DFT results

We ran DFT (PBEsol) on rock-salt PbTe [Fm-3m] (at 2 GPa) and found that its volume per atom is 32.1 A^3/atom. In experiments on PbTe (Fm-3m) at ambient pressure, the volume is 29.18 Å³/atom (diffraction).
We ran DFT (PBE) on K2 Ni1 Te2 [Immm, no. 71] and found that its volume per atom is 32.1 A^3/atom.
When B1 titanium carbide (under 12 GPa pressure) is calculated with GFN1-xTB (tight binding), the volume per atom is 9.4 A^3/atom. Measurements on TiC (Fm-3m) at ambient pressure find a volume of 10.13 Å³/atom (diffraction).
We ran r2SCAN+rVV10 on In2 Se2 Te1 [Cm, no. 8] and found that its volume per atom is 29.9 A^3/atom.
When cubic K2SiF6 [Fm-3m] is calculated with DFT (r2SCAN), the volume per atom is 14.4 A^3/atom. Experimentally, it has a volume of 14.99 Å³/atom (diffraction).
When B2 Rh1 Tc1 Y1 [Fdd2, no. 43] is calculated with DFT (r2SCAN), the volume per atom is 14.5 A^3/atom.
We ran r2SCAN+rVV10 on Cl1 Ge1 Si1 [P-3m1, no. 164] and found that its volume per atom is 24.2 A^3/atom.
When D022-TiGa$_{3}$ [I4/mmm, no. 139] (under biaxial strain of -0.5% in the (001) plane) is calculated with DFT-LDA, the volume per atom is 14.7 A^3/atom. As measured, unstrained TiGa3 (I4/mmm) has a volume of 15.67 Å³/atom (diffraction).
When diyttrium carbide [R-3m, no. 166] (under biaxial strain of -3% in the (0001) plane) is calculated with PET-MAD-S 1.6 (machine-learned potential), the volume per atom is 22.2 A^3/atom. In the lab, unstrained Y2C (R-3m) shows a volume of 22.71 Å³/atom (diffraction).
When Th2SiN2 [I4/mmm] is calculated with DFT (r2SCAN), the volume per atom is 21.1 A^3/atom.
When YSbO2I2 [Cm] is calculated with r2SCAN+rVV10, the volume per atom is 24.0 A^3/atom.
When monoclinic ZrO2 [P21/c] is calculated with rigid-ion Morse (force field), the volume per atom is 11.8 A^3/atom. In experiments on it, the volume is 11.88 Å³/atom (diffraction).
When cubic magnesium stannide is calculated with PET-MAD-S 1.6 (machine-learned potential), the volume per atom is 25.6 A^3/atom. In the lab, it shows a volume of 25.80 Å³/atom (diffraction).
We ran hybrid DFT (HSE06) on Li7NTe2 [Fd-3m] and found that its volume per atom is 18.5 A^3/atom.
When Fe4 P2 Zr1 [P4$_{2}$/mnm, no. 136] is calculated with DFT (r2SCAN), the volume per atom is 12.8 A^3/atom.
When Cl1 Cu1 Hg1 Se1 [Pbam, no. 55] is calculated with r2SCAN+rVV10, the volume per atom is 23.2 A^3/atom. Experiment gives it a volume of 23.54 Å³/atom (diffraction).
When Cu4SiAs2P6 [P-1] is calculated with hybrid DFT (HSE06), the volume per atom is 17.2 A^3/atom.
When Ba6 Cr5 O16 Si1 [Imm2, no. 44] is calculated with r2SCAN+U, the volume per atom is 15.0 A^3/atom.
We ran DFT (r2SCAN) on Ag1 O6 Pt3 [R-3m, no. 166] and found that its volume per atom is 13.1 A^3/atom.
We ran r2SCAN+U on Mn9 O10 [C2/m, no. 12] and found that its volume per atom is 11.1 A^3/atom.
We ran DFT (r2SCAN) on As1 Ba1 F1 Hg1 [P4/nmm, no. 129] and found that its volume per atom is 23.4 A^3/atom.
When α-germanium telluride is calculated with DFT (PBEsol), the volume per atom is 26.1 A^3/atom. Experiment gives GeTe (Fm-3m) a volume of 27.27 Å³/atom (diffraction).
When Ge1 Rh3 [Pm-3m, no. 221] is calculated with DFT (r2SCAN), the volume per atom is 13.8 A^3/atom.
When CoNiAlSi [P21] is calculated with DFT (PBE), the volume per atom is 11.6 A^3/atom.
When Ca1 Pt1 Si1 [P2$_{1}$3, no. 198] is calculated with DFT (r2SCAN), the volume per atom is 21.3 A^3/atom.
When Ru2 Y5 [C2/c, no. 15] is calculated with r2SCAN+rVV10, the volume per atom is 25.7 A^3/atom.
When half-Heusler TiPdSn [F-43m, no. 216] is calculated with DFT-LDA, the volume per atom is 18.6 A^3/atom.
We ran DFT (r2SCAN) on Cl2 Hg1 Pb1 Se1 [Cmcm, no. 63] and found that its volume per atom is 27.2 A^3/atom.
We ran DFT-LDA on In1 Na1 S2 [R-3m, no. 166] and found that its volume per atom is 20.2 A^3/atom. In experiments on In1 Na1 S2 (R-3m), the volume is 20.76 Å³/atom (diffraction).
We ran DFT (r2SCAN) on potassium difluorophosphate [Pnma, no. 62] and found that its volume per atom is 15.4 A^3/atom. Experiment gives it a volume of 15.87 Å³/atom (diffraction).
When La1 Rh3 Si2 [Imma, no. 74] is calculated with DFT (r2SCAN), the volume per atom is 16.4 A^3/atom.
We ran DFT (r2SCAN) on BaLaAl4 [F-43m] and found that its volume per atom is 23.7 A^3/atom.